First-principles data

- Th-Zn compound ThZn$_{4}$ (space group #139): r2SCAN D(E$_{F}$) 0.43 per eV per atom
- Sc-Hf-Cu compound Sc$_{2}$HfCu (space group #123): r2SCAN volume per atom 20.1 Å³ per atom
- magnesium zinc nitride (Mg$_{6}$Zn$_{2}$N) (space group #123): SevenNet-0 (machine-learned potential) volume per atom 18.0 Å³ per atom
- chalcopyrite cadmium tin phosphide (space group #122): r2SCAN+rVV10 thermal pressure coefficient along the a axis at room temperature 0.95 MPa/K, temperature derivative of thermal pressure in the b direction at room temperature 0.95 MPa/K, c-axis thermal pressure coefficient at room temperature 0.87 MPa/K
- Cr-Ni-Pt compound Cr$_{2}$Ni$_{6}$Pt (space group #12): r2SCAN logarithmic volume derivative of the magnetic moment 2.24, hydrostatic bulk modulus 197 GPa
- LiAsF$_{6}$·3H$_{2}$O (space group #186): r2SCAN+rVV10 constant-volume specific heat (Cv, 298 K) 1.09 J/g·K
- La-Ni-Cu compound La$_{3}$Ni$_{2}$Cu$_{9}$ (space group #71): r2SCAN real dielectric function ε$_{1}$(633 nm) -5.6, ε″(633 nm) 17
- CuTcI6 (space group C2/m): HSE06 calculated band gap 0.16 eV
- Cd$_{2}$Be$_{2}$Se$_{3}$Te (space group #5): PBEsol hole effective mass (harmonic mean over directions) 0.264 mₑ, Voigt–Reuss–Hill shear modulus 27.27 GPa, modulus of elasticity (Hill average) 71.05 GPa, Hill-averaged Poisson ratio 0.303, polycrystalline longitudinal elastic wave velocity v$_{l}$ 4.201 km/s
- Sr-Mg-Ir-Sn compound Sr$_{2}$MgIr$_{4}$Sn$_{3}$ (space group #115): MACE-MPA-0 (machine-learned potential) elastic constant C$_{44}$ 30.38 GPa, Hill-averaged Poisson ratio 0.366
- strontium hexaboride (space group #221): r2SCAN EFG V$_{zz}$ (Sr) 0.00 ×10²¹ V/m², EFG V$_{zz}$ (B) -1.09 ×10²¹ V/m², EFG asymmetry parameter η at the B site 0.00, magnitude of the B quadrupole coupling constant 1.07 MHz, max. NQR freq. (B) 0.534 MHz
- magnesium oxide (space group #186): rigid-ion Morse (force field) volume per atom 12.1 Å³ per atom; vs expt.: MgO (Fm-3m): volume 9.28 Å³/atom (77 K, diffraction)
- calcium bismuth iron oxide (Ca$_{2}$BiFeO$_{6}$) (space group #12), (111) face, top layer O, then O and O: r2SCAN+U E$_{surf}$ 1.00 J/m²
- MnSrSbO$_{6}$ (space group #149): r2SCAN+U logarithmic volume derivative of the magnetic moment 0.60, hydrostatic bulk modulus 94.2 GPa
- cesium thallium bromide (CsTl$_{3}$Br$_{8}$) (space group #164): r2SCAN+rVV10 shifted to the HSE06 gap calculated offset of the absorption onset above the band gap 0.16 eV, E$_{onset}$ (direct absorption, α = 10/μm) 2.97 eV, 589 nm absorption coefficient due to k-conserving transitions 0.00 per μm, photovoltaic efficiency limit of a 0.5 μm film from direct optical transitions 12.4 %
- calcium carbide (CaC$_{12}$) (space group #191), nanosheet, 2-layer: rev-vdW-DF2 DOS near E$_{F}$ (about ±0.2 eV) 0.193 states/eV per atom
- Ti2TcOs (space group Fm-3m), (111) surface: r2SCAN+rVV10 work function φ 3.92 eV
- LaSeS(112) slab (space group #14): r2SCAN+rVV10 work function φ 3.96 eV
- MgHf2Au2 (space group P4/mbm): r2SCAN Bader partial charge averaged over Mg sites 1.47 e, Bader partial charge averaged over Hf sites 1.60 e, Bader partial charge averaged over Au sites -2.34 e
- RhAsP (space group #14): r2SCAN hull distance 0.0 meV/atom, energy of cohesion 4.57 eV atom⁻¹, ρ$_{calc}$ 7.09 g cm⁻³
- lanthanum molybdenum oxide (La$_{2}$MoO$_{6}$) (space group #142), evaluated at temperature T = 300 K: r2SCAN third-order force as a percentage of the second-order force for classical thermal displacements 14, 100 × τ$_{4ph}$⁻¹/τ$_{total}$⁻¹ for heat-carrying modes 6, tunnelling contribution as a percentage of thermal conductivity 18
- TeO3 (space group Pnma): r2SCAN compression modulus 118 GPa
- Mn8Pt7Be (space group I4/mmm), (111) surface: r2SCAN E$_{surf}$ 1.64 J/m²
- Ba2NiZn (space group R3m): r2SCAN+rVV10 single-crystal elastic constant C11 39.1 GPa, single-crystal elastic constant C12 19.5 GPa, single-crystal elastic constant C13 7.2 GPa, single-crystal elastic constant C33 22.7 GPa, single-crystal elastic constant C44 2.9 GPa, single-crystal elastic constant C14 1.3 GPa